First-principles data

Sr3Al2Sn2 [Immm] by DFT-PBE -> mean atomic volume 32.1 A^3/atom; vs measured: volume 31.21 Å³/atom (diffraction)